First-principles data

compound & space group & system & method & remark & result & measured \\
\hline
Cs₄Cu₃F₁₀ & C2 & - & DFT (r2SCAN) & - & DOS effective mass md* of the conduction band 15 m0; Nc at 300 K 1.5e+21 cm⁻³; spacing of the two lowest conduction bands in the spin channel of the CBM 0.02 eV; absolute energy difference between the majority- and minority-spin conduction band edges 3.11 eV; valence-band hole effective mass 5.4 m0; mdh* 6.4 m0 & - \\
SrCaZnP₂ & Cmc2₁ & - & HSE06 + SOC & - & intrinsic conductivity normalised by the relaxation time τ at 600 K 0.00040 ×10¹⁸ per Ω m s; intrinsic conductivity normalised by the relaxation time τ at 900 K 0.016 ×10¹⁸ per Ω m s & - \\
BaSnTeO₆ & P312 & - & DFT (r2SCAN) & - & largest phonon frequency in the Brillouin zone 695 cm⁻¹; frequency of the uppermost LO branch as q → 0 695 cm⁻¹; mean phonon frequency 364 cm⁻¹; TD derived from the average phonon frequency 698 K; maximum phonon gap 84 cm⁻¹; zero-point energy correction 67.7 meV per atom & - \\
Ta₄AuSiC₂ & P6̄m2 & - & DFT (r2SCAN) & metallic, and in good metals electrons carry most of the heat & κel at 300 K from the Wiedemann–Franz relation 18 W/(m·K); B/G 2.24; speed of longitudinal sound waves 5.14 km s⁻¹; sound velocity vT (shear mode) 2.72 km s⁻¹; average sound speed v_avg 3.04 km s⁻¹; Debye temperature TD 373 K; κL,min 1.0 W/(m·K) & - \\
Sc4TiO4Se4 & C2/m & - & DFT (r2SCAN) & - & crystal density 4.70 g/cm^3 & - \\
ZrPo & P6₃/mmc & +0.5% [11̄00] uniaxial strain & DFT-LDA & - & atomic volume 25.1 A^3/atom & unstrained ZrPo (P63/mmc): volume 24.30 Å³/atom (diffraction) \\
ABW-type CsAlSiO₄ & - & - & DFT (r2SCAN) & - & elastic constant C11 51.1 GPa; elastic constant C12 44.7 GPa; elastic constant C13 39.5 GPa; elastic constant C22 101 GPa; elastic constant C23 23.2 GPa; elastic constant C33 129 GPa & - \\
SrLaCuTe2S & Cmcm & - & r2SCAN+rVV10 & without LO-TO splitting & maximum zone-center phonon frequency (no LO-TO splitting) 281 cm⁻¹ & - \\
CaAuInGa & Cmc2₁ & - & DFT (PBEsol) & - & atomic volume 21.2 A^3/atom & - \\
ZrAuZnGa & Pmmm & - & DFT (r2SCAN) & - & ωp 5.20 eV; √⟨v_F²⟩ 6.41 ×10⁵ m/s; resistivity–mean free path product (ρλ) 12.3 ×10⁻¹⁶ Ω m²; ħω_p,min 4.97 eV; Drude plasma energy (maximum over directions) 5.45 eV; best-axis ρλ 11.3 ×10⁻¹⁶ Ω m² & - \\
YAu3Al7 & R-3c & - & DFT (r2SCAN) & - & compression modulus 113 GPa & - \\
In₂ZrF₆ & P3̄m1 & - & r2SCAN+rVV10 & - & electron effective mass m* 0.66 m0 & - \\
hexagonal Hf₅Ge₃(0001)/antifluorite Be₂C(111) stack & - & - & r2SCAN+rVV10 with HSE06 band edges & this method failed a lab check: a barrier's change between two metals on one substrate & electron barrier height 1.01 eV; hole barrier height 0.898 eV & - \\
Bi₃CuS₅ & C2/m & - & HSE06 + SOC & - & intrinsic Seebeck coefficient along the least conductive principal axis at 300 K 169 μV/K; intrinsic Seebeck coefficient along the least conductive principal axis at 600 K 43 μV/K & - \\
CeZnPO & R3̄m & +0.75% biaxial strain parallel to (101̄0) & mBEEF & - & total magnetic moment per atom 0.25 Bohr magnetons per atom & - \\
Tl4Ho3PuS8 & R-3m & - & r2SCAN+rVV10 & 4f levels left out & distance to the convex hull 2 meV per atom; crystal density 7.31 g/cm^3; total moment (4f moments not included) 0.00 μB per formula unit & - \\
anatase TiO₂ & I4₁/amd & Y–N defect pair (YTi–NO) & DFT (r2SCAN) & N_O–Y_Ti(+6) may not be converged; N_O–Y_Ti(+4) has rearranged away from the named sites; N_O–Y_Ti(+4) may not be converged; the host may rearrange around N_O–Y_Ti(+4); the host may rearrange around N_O–Y_Ti(+6) & charge-state transition level (4+/6+) referenced to the VBM 0.49 eV & - \\
D022 TaAl₃ & - & - & DFT (r2SCAN) & - & direction-averaged coefficient of linear thermal expansion (CLTE) at 300 K 8.5 ×10⁻⁶ K⁻¹; average linear thermal expansion coefficient between 300 and 1000 K 9.4 ×10⁻⁶ K⁻¹; fully quasi-harmonic thermal expansion coefficient at 300 K 8.8 ×10⁻⁶ K⁻¹; average Gruneisen parameter at 300 K 1.54; thermal pressure coefficient at 300 K 3.6 MPa/K; volumetric expansion from zero-point vibrations relative to the static lattice 0.53 % of volume & linear thermal expansion coefficient 11.7 10⁻⁶/K \\
TlAg₂CaCl₈ & P2/m & - & hybrid DFT (HSE06) & - & computed Eg^dir 0.57 eV; computed band gap including spin-orbit coupling 0.57 eV & - \\
Cs₂HgSe₂ & Pbam & - & DFT (PBEsol) & - & atomic volume 39.7 A^3/atom & volume 39.83 Å³/atom (100 K, diffraction) \\
Ca₂MoO₄ & Pbca & - & DFT (r2SCAN) & - & computed energy band gap 0.47 eV & - \\
Sc3AsOS & P21/m & - & DFT (r2SCAN) & - & heat of formation -2.23 eV atom⁻¹ & - \\
La₃Ni & Pnma & - & BLYP & - & atomic volume 32.6 A^3/atom & - \\
HfFe₃ & P3m1 & - & DFT (r2SCAN) & - & G 90 GPa; elastic modulus 226 GPa & - \\